Computed values

| Compound | Space group | Case | Functional | Remark | Result | expt. |
|---|---|---|---|---|---|---|
| SrNb₂O₆ (strontium metaniobate) | Pnma | - | G0W0 with spin-orbit coupling | - | calculated energy gap 4.77 eV | SrNb2O6 (P21/c): band gap 4.18 eV (powder, UV-vis diffuse reflectance absorption edge) |
| MnPtCu₂ | I-4m2 | - | DFT (r2SCAN) | - | enthalpy of formation -0.34 eV per atom | - |
| Sr₂AlIrSbO₃ | P4/nmm | - | DFT (r2SCAN) | - | mean atomic volume 16.1 Å^3/atom | - |
| SrPdF5 | C2/c | - | r2SCAN+rVV10 | - | shear modulus G 21 GPa; E-modulus 56 GPa | - |
| CrVO4-type thallic phosphate | - | - | r2SCAN+SOC | - | intrinsic conductivity per unit relaxation time (σ/τ) at T = 900 K 0.00098 ×10¹⁸ per Ω m s | - |
| Na₂Ga₂SiS₆ | Fdd2 | - | DFT (r2SCAN) | - | energy above the hull (EAH) 0.0 meV/atom; E_coh 3.81 eV per atom; density ρ 2.64 g cm⁻³ | density 2.662 g/cm³ (orthorhombic, calculated from X-ray cell) |
| ordered Fe₂Sb₀.₅As₀.₅ | Imma | - | PBEsol+DMFT | - | max. long-lived d moment (PM state) 2.475 μ_B; maximum instantaneous local moment of a d shell 2.702 μ_B | - |
| ScFeGe | I4/mmm | - | DFT (r2SCAN) | metallic, and in good metals electrons carry most of the heat | bulk-to-shear modulus ratio 1.67; speed of longitudinal sound waves 5.71 km/s; shear-wave speed cs 3.29 km/s; average sound velocity 3.66 km/s; Debye temperature 427 K; glass limit of κ_lat 1.1 W/m·K | - |
| ScTaP2 | P4/mmm | - | DFT (r2SCAN) | - | product of resistivity and electron mean free path in the ab plane 9.470 10⁻¹⁶ Ω m²; ρλ along the c-axis 8.525 10⁻¹⁶ Ω m² | - |
| single-layer WSi₂N₄ on a TiTe₂ electrode | - | - | r2SCAN+rVV10 | - | unrelaxed work of adhesion 0.280 J/m^2; interlayer distance 3.57 Å; WF of the contact 5.03 eV; ΔE_vac on adding the sheet -0.168 eV | - |
| LiLa₂FeO₆ | R-3 | - | r2SCAN+U | - | ⟨μ_spin(Fe)⟩ including induced moments 3 μ_B | - |
| Cs₃SbS₄ (cesium thioantimonate(V)) | Pnma | - | r2SCAN+rVV10 shifted to the HSE06 gap | - | refractive index extrapolated to infinite wavelength 1.97; high-frequency dielectric constant 3.87; RI at 589 nm 2.04; static electronic birefringence 0.014; birefringence at a wavelength of 589 nm 0.019; Abbe coefficient 17 | - |
| ScVTe₂O₈ | P2₁/c | - | r2SCAN+rVV10 | - | bulk-to-shear modulus ratio 1.45; speed of longitudinal sound waves 4.46 km/s; shear-wave speed cs 2.67 km/s; average sound velocity 2.95 km/s; Debye temperature 368 K; glass limit of κ_lat 0.96 W/m·K | - |
| PdPtAuIn | F-43m | - | DFT (r2SCAN) | - | real permittivity ε′ at 633 nm -7.1; imaginary part of the dielectric function at 633 nm 11 | - |
| BaPdCl4 | Pbcn | - | r2SCAN+rVV10 | - | rate of change of the band gap with pressure -48.1 meV/GPa; calculated dE_g/d ln V 1.40 eV; calculated rate of change of the minimum vertical gap with the natural logarithm of volume 1.40 eV; inverse volume compressibility 29.1 GPa | - |
| UH2I2 | P-3m1 | - | r2SCAN+rVV10 shifted to the HSE06 gap | - | calculated offset of the absorption onset above the band gap 0.14 eV; photon energy at which the direct absorption coefficient reaches 10 μm⁻¹ 3.71 eV; direct absorption coefficient at 589 nm 0.00 per μm; limiting efficiency of a 0.5-micrometre-thick solar cell based on the direct absorption spectrum 6.2 % | - |
| Hf₄GaC₂Se | P-6m2 | - | DFT (r2SCAN) | - | Im ε_inter at ħω = 3 eV 9.4; Im ε_inter at ħω = 5 eV 9.2 | - |
| 3C-aluminium nitride | - | substitutional Ti on the Al site | DD-RSH-CAM | further charges may be stable | (+/0) donor level above the valence band 3.85 eV | - |
| NaNb₂O₄ | Pbcm | - | DFT (r2SCAN) | - | current spin polarization (I_maj − I_min)/(I_maj + I_min) 85 %; smallest unscreened plasma frequency for any polarisation direction 0.11 eV; intraband plasma frequency maximised over crystal directions 1.32 eV; resistivity–mean free path product 117.5 10⁻¹⁶ Ω m²; best-axis resistivity scaling figure of merit ρ0 × λ 77.2 10⁻¹⁶ Ω m²; r.m.s. velocity on the Fermi surface 2.43 10⁵ m/s | - |
| SrMnCoP₂ | I-4m2 | - | DFT (r2SCAN) | - | Fermi-level density of states 0.33 per eV per atom | - |
| Cmcm BaPd(010) on Cmcm InI(001) | - | - | r2SCAN+rVV10 | this method failed a lab check: work of separation | work of interfacial separation 0.92 J/m^2 | - |
| ordered Ba₀.₅Sr₀.₅Zn₅ | Pmmm | - | DFT (r2SCAN) | - | mean atomic volume 18.9 Å^3/atom | - |
| Sr₂Ca₃Pt₂ | C2/m | - | DFT (r2SCAN) | - | Im ε_inter at ħω = 0.5 eV 59; Im ε_inter at ħω = 0.75 eV 49; Im ε_inter at ħω = 1 eV 30; Im ε_inter at ħω = 1.25 eV 24; Im ε_inter at ħω = 1.5 eV 18; Im ε_inter at ħω = 2 eV 10 | - |
| ordered GeTe₀.₅Se₀.₅ | R-3m | holes | r2SCAN+SOC | The undoped crystal's own electrons and holes change the coefficient by 10 μV/K or more up to 10¹⁸ per cm³ at 600 K and up to 10¹⁹ at 900 K, and the second set's often at heavier doping and lower temperature too. Those values hang on the gap, and on giving electrons and holes the same relaxation time. r2SCAN usually makes a gap too narrow. HSE06 gives these bands a gap of 0.44 eV | maximum power factor divided by relaxation time at room temperature 56 ×10¹⁰ W/(m K² s); maximum power factor divided by relaxation time at 600 K 130 ×10¹⁰ W/(m K² s); maximum power factor divided by relaxation time at 900 K 200 ×10¹⁰ W/(m K² s) | - |